Q: What does MACE-MPA-0 (machine-learned potential) give for LaMg2Ge2 (P-3m1, #164)?
A: The K_0 is 45 GPa.

Q: What does r2SCAN give for a crystal of CuGaO2 with sodium doping of 10^18 per cm³, thermally annealed at 400 °C following 1100 °C growth at anion share 1 and copper share 0 under hydrogen at 10^−2 bar (remark: hydrogen from H2 or its compound with the anion, whichever gives it the lower chemical potential)?
A: The log10 of the free hole concentration p in cm⁻³ is 20.16, the log₁₀(solubility/cm⁻³) is 20.49 and the μ − μ_sat is -0.694 eV.

Q: What does DFT (PBE) give for CeB2 (P6/mmm, #191)?
A: The E_form is -0.49 eV per atom.

Q: What does derived from perturbation theory for the dielectric response (r2SCAN) give for Nb2Mo2O11 (C2, #5)?
A: The largest principal refractive index is 2.38 and the maximum principal-axis Born charge Z* for Mo is 9.10 e.

Q: What does r2SCAN+rVV10 give for CaHf2Se4 (P2/m)?
A: The net spin moment is 0.00 Bohr magnetons per atom.

Task: estimate the r2SCAN meta-GGA result for Os (P63/mmc) (at 4.5 GPa).
Answer: room-temperature resistivity 6.9 micro-ohm cm
Measurements on Os (P63/mmc) at ambient pressure find a resistivity of 8.1 μΩ cm (polycrystal, 273 K, handbook value).

Q: What does r2SCAN meta-GGA give for Cu2NiO4 (P2/m)?
A: The largest atomic magnetic moment is 0.73 μB, the magnetic polarization J is 0.00 T and the modulus of the electron spin polarization P(E_F) is 74 %.

Task: estimate the r2SCAN meta-GGA result for CaMgScF7 (Imma, #74).
Answer: cell volume per atom 14.1 Å^3/atom